DFT results

r²SCAN gives MnGa in R-3m (at 600 K) (remark: metallic, and in good metals electrons carry most of the heat; the lattice part leaves out scattering by electrons, so may be too high) a lattice thermal conductivity (a) of 0.96 W/(m K), a lattice thermal conductivity (b) of 0.96 W/(m K) and a lattice thermal conductivity (c) of 1.0 W/(m K).

HSE06 predicts that K$_3$B$_6$O$_{10}$Br in R3m, no. 160 has a calculated band gap of 6.65 eV.

r2SCAN+rVV10 gives FrCuO in Cmcm, no. 63 a mean Bader charge (Fr) of 0.80 e, a mean Bader charge (Cu) of 0.41 e and a mean Bader charge (O) of -1.22 e.

r²SCAN predicts that Ho$_3$ReO$_7$ in C222$_1$, no. 20 has a largest spin moment within a sphere without 4f moments of 0.83 μB, a mean spin splitting in the top 1 eV of filled states of 0.013 eV, a mean spin splitting in the bottom 1 eV of empty states of 0.004 eV and a best other order less best altermagnet of 1.9 meV per magnetic atom.

r2SCAN+U predicts that Ba2MnTaO6 in C2/c has a shear modulus of 85.0 GPa, a Young's modulus of 214 GPa, a Poisson ratio of 0.26, a density of 7.50 g/cm³, a hydrostatic bulk modulus of 147 GPa and a universal anisotropy index of 0.28.

r²SCAN predicts that Fe$_2$CoIr$_9$ in P4/mmm, no. 123 has a shear modulus of 175 GPa, a Young's modulus of 442 GPa, a Poisson ratio of 0.26, a density of 19.2 g/cm³, a hydrostatic bulk modulus of 310 GPa and a universal anisotropy index of 0.38.

r2SCAN+rVV10 gives cubic Co$_3$O$_4$ (100) with a cubic CoAl$_2$O$_4$ (100) overlayer a work of separation of 6.03 J/m², a shortest distance across of 1.89 Å and an interface dipole of 0.42 eV.

r2SCAN+rVV10 gives Na$_2$HgAuBr$_6$ in P1, no. 1 a sizes of spin moments (with spin-orbit coupling, Au) of 0.37 μB.

r2SCAN+rVV10 with HSE06 band edges gives a cubic CoSi$_2$ (110)/orthorhombic BiVO$_4$ (010) stack (remark: this method failed a lab check: a barrier's change between two metals on one substrate) a hole barrier of 2.92 eV.

PBEsol gives Ca3Pd2 in R-3 a bulk modulus of 43 GPa.

DD-RSH-CAM predicts that a N atom occupying an O lattice site (N$_{O}$) in monoclinic double perovskite Sr$_2$CaMoO$_6$ (4e site (0.36, 0.23, 0.05)) (remark: further charges may be stable) has a transition level above valence band (+3/+2) of 1.98 eV, a transition level below conduction band (+3/+2) of 2.99 eV, a transition level above valence band (+2/-1) of 3.03 eV and a transition level below conduction band (+2/-1) of 1.94 eV.

r²SCAN gives SrAgScF6 in P-31c a mean electron mass of 0.66 m_e.

r²SCAN gives TiSn$_3$F$_{12}$ in P$\bar{1}$, no. 2 a density of 4.30 g/cm³, an energy above competing phases of 3 meV/atom and a cohesive energy of 4.47 eV/atom.

r²SCAN gives EuPt$_2$Si$_2$ in P4/nmm, no. 129 (remark: metallic, and in good metals electrons carry most of the heat) a bulk over shear modulus of 3.41, a longitudinal sound speed of 4.18 km/s, a transverse sound speed of 1.92 km/s, a mean sound speed of 2.16 km/s, a Debye temperature of 246 K and a minimum lattice thermal conductivity of 0.65 W/(m K).

r²SCAN predicts that MgRuB$_2$ in Pnma, no. 62 has a unscreened plasma energy of free electrons of 2.45 eV, a least unscreened plasma energy over polarisations of 1.55 eV, a lowest plasmon of 20.98 eV, a sunlight absorbed by an opaque piece of 45 %, a daylight through a 10 nm film of 26 % and a width of hyperbolic range of 0.00 eV.

r²SCAN gives La$_3$NdO$_4$Se$_3$ in Amm2, no. 38 a mean electron mass of 0.32 m_e.

PBEsol+SOC gives Sm$_2$Rh$_6$BC in Fm$\bar{3}$m, no. 225 a net moment of 0.98 μB/atom.

r2SCAN with spin–orbit coupling gives Sn$_6$SiO$_8$ in F$\bar{4}$3m, no. 216 a valence spin splitting of 1 meV, a conduction spin splitting of 1 meV and a conduction spin splitting coefficient α of 0.07 eV Å.

r2SCAN+rVV10 with HSE06 band edges gives a S self-interstitial (S$_{i}$) in ordered SnTe$_{0.5}$S$_{1.5}$ in C2/m, no. 12 (under the most favorable growth conditions for the defect) (remark: further charges may be stable) a formation energy with Fermi level in mid gap of 0.92 eV.

r2SCAN with spin–orbit coupling gives electrons in Zr2Ni2InBi in I-42d (remark: The undoped crystal's own electrons and holes change the coefficient by 10 μV/K or more up to 10¹⁹ per cm³ at 600 K and up to 10²⁰ at 900 K, and the second set's often at heavier doping and lower temperature too. Those values hang on the gap, and on giving electrons and holes the same relaxation time. HSE06 gives these bands a gap of 0.50 eV) a Seebeck coefficient at 600 K (doping 1e+18 per cm³) of -308 μV/K, a Seebeck coefficient at 600 K (doping 1e+19 per cm³) of -441 μV/K, a Seebeck coefficient at 600 K (doping 1e+20 per cm³) of -262 μV/K and a Seebeck coefficient at 600 K (doping 1e+21 per cm³) of -94 μV/K.

PBEsol gives Sc$_4$CSe$_3$ in Cmmm, no. 65 a lowest optical phonon at the zone centre (negative if imaginary) of 114.2 cm⁻¹, an electron-phonon coupling constant λ of 0.285 and an electrons' mean free path at 300 K of 6.833 nm.

r²SCAN gives Sc$_5$PdAu$_4$ in P4/mmm, no. 123 an absorption of a small sphere in water (400 to 700 nm) of 28 μm²/μm³ and an absorption of a small sphere in water (700 to 1350 nm) of 8.2 μm²/μm³.

r2SCAN+rVV10 predicts that amorphous Si$_{0.54}$K$_{0.3}$B$_{0.08}$Na$_{0.08}$O$_{1.39}$ (remark: a learned potential made the glass) has a harmonic heat capacity (100 K) of 0.356 J/(g K), a harmonic heat capacity (150 K) of 0.494 J/(g K), a harmonic heat capacity (200 K) of 0.601 J/(g K), a harmonic heat capacity (250 K) of 0.688 J/(g K), a harmonic heat capacity (300 K) of 0.760 J/(g K) and a harmonic heat capacity (400 K) of 0.868 J/(g K).

r2SCAN+rVV10 gives rock-salt strontium sulfide a highest mode slope of 7.3 cm-1/GPa, a highest mode Gruneisen parameter of 2.09, a least Gruneisen parameter of modes from 50 cm-1 of 2.09 and a bulk modulus of 54 GPa. In the lab, it shows a bulk modulus of 58 GPa (powder).

r2SCAN+U gives HoCuO3 in Pnma an energy of formation of -2.29 eV/atom.

r²SCAN gives LaPdAgIn in R3m, no. 160 a unscreened plasma energy of free electrons of 4.39 eV, a least unscreened plasma energy over polarisations of 2.45 eV, a lowest plasmon of 10.96 eV, a plasmonic quality −ε1/ε2 at 633 nm of 0.43, a sunlight absorbed by an opaque piece of 42 % and a daylight through a 10 nm film of 43 %.

r²SCAN gives Ti$_3$Cu$_2$Zn in P2/m, no. 10 a field gradient Vzz (Cu) of -1.09 ×10²¹ V/m², a field gradient's asymmetry (Cu) of 0.28, a quadrupole coupling size (Cu) of 5.77 MHz, a highest NQR line (Cu) of 2.93 MHz, a field gradient Vzz (Zn) of 3.92 ×10²¹ V/m² and a field gradient's asymmetry (Zn) of 0.88.

r²SCAN gives La$_2$In$_3$Si in Pmm2, no. 25 a colour CIELAB (L*) of 73, a colour CIELAB (a*) of 5, a colour CIELAB (b*) of -1 and a colour CIELAB (C*) of 5.

LDA gives the Na$_2$HOBr(010) surface in P2$_1$/m, no. 11 (d$_{slab}$ = 3.7 Å) a surface electron affinity of 2.48 eV.

HSE06 with spin–orbit coupling gives electrons in SrNb$_6$O$_{16}$ in Amm2, no. 38 a Seebeck coefficient at 300 K (doping 1e+18 per cm³) of -550 μV/K, a Seebeck coefficient at 300 K (doping 1e+19 per cm³) of -357 μV/K, a Seebeck coefficient at 300 K (doping 1e+20 per cm³) of -189 μV/K and a Seebeck coefficient at 300 K (doping 1e+21 per cm³) of -37 μV/K.

PET-OMat-S (machine-learned potential) gives Ta$_4$Mo in I4/m, no. 87 (remark: without LO-TO splitting) a top optical phonon of 193 cm-1.

r²SCAN predicts that TiV$_2$Sn in P4$_2$/mmc, no. 131 has an absorption of a small sphere in water (400 to 700 nm) of 13 μm²/μm³ and an absorption of a small sphere in water (700 to 1350 nm) of 4.4 μm²/μm³.